{"compound": "PbMg4Te3Se2", "space_group": "C2/m, no. 12", "method": "r²SCAN", "heat of formation [eV/atom]": -1.01}
{"compound": "YB2/β-Ga2O3(100) Schottky contact", "method": "r²SCAN", "energy per unit interface area [J m-2]": -2.63}
{"compound": "Na2MgPuTe4", "space_group": "P2/m", "method": "r2SCAN+rVV10", "calculated bandgap [eV]": 0.43}
{"compound": "Ca2NiPd3Sn4", "space_group": "P-4m2, no. 115", "method": "r²SCAN", "ratio of absorption cross-section to particle volume for a small sphere suspended in water at wavelengths of 400 to 700 nm [μm²/μm³]": 34, "ratio of absorption cross-section to particle volume for a small sphere suspended in water at wavelengths of 700 to 1350 nm [μm²/μm³]": 4.6}
{"compound": "10H-SiC", "space_group": "P3m1", "system": "-0.5% biaxial strain in the (10-10) plane", "method": "r²SCAN", "volume per atom [Å3/atom]": 10.2, "observed": "unstrained SiC (P3m1): volume = 10.34 Å³/atom (diffraction)"}
{"compound": "C12H8ClNO5S", "space_group": "P-1, no. 2", "method": "r2SCAN+rVV10", "density-of-states mass of conduction electrons [m_0]": 8.0, "electron effective density of states (Nc) at 300 K [cm^-3]": 5.6e+20, "energy separation to the next conduction band [eV]": 0.07, "mh [m_0]": 8.3, "density of states effective mass of holes [m_0]": 6.1, "hole effective density of states (Nv) at 300 K [cm^-3]": 3.8e+20}
{"compound": "CaPtF6(01-12)/CaSnF6(01-12) interface", "method": "r2SCAN+rVV10 with HSE06 band edges", "valence band offset of CaPtF6 with respect to CaSnF6 [eV]": 2.30, "conduction band offset of CaPtF6 with respect to CaSnF6 [eV]": -1.02}
{"compound": "Sc5Bi4Te", "space_group": "I4/m", "method": "the Boltzmann equation for a metal (r2SCAN, scaled by Ziman's formula, with PBEsol's spin-orbit correction)", "electrical resistivity due to phonon scattering at 77 K in the Ziman approximation, using r2SCAN with any correction for spin-orbit interaction [μΩ·cm]": 4.18}
{"compound": "Rb3PrAc2S6", "space_group": "C2/m, no. 12", "method": "HSE", "remark": "4f levels left out", "calculated bandgap [eV]": 3.51}
{"compound": "Ti3VMo", "space_group": "R3m, no. 160", "method": "r²SCAN", "shear modulus G [GPa]": 45, "Young's modulus E [GPa]": 121}
{"compound": "MgNi2SbO6", "space_group": "R3, no. 146", "method": "r2SCAN+U", "density of states at the Fermi energy [per eV per atom]": 0.21}
{"compound": "CdHg4Se5", "space_group": "I-4, no. 82", "method": "Stillinger-Weber (force field)", "bulk modulus [GPa]": 52}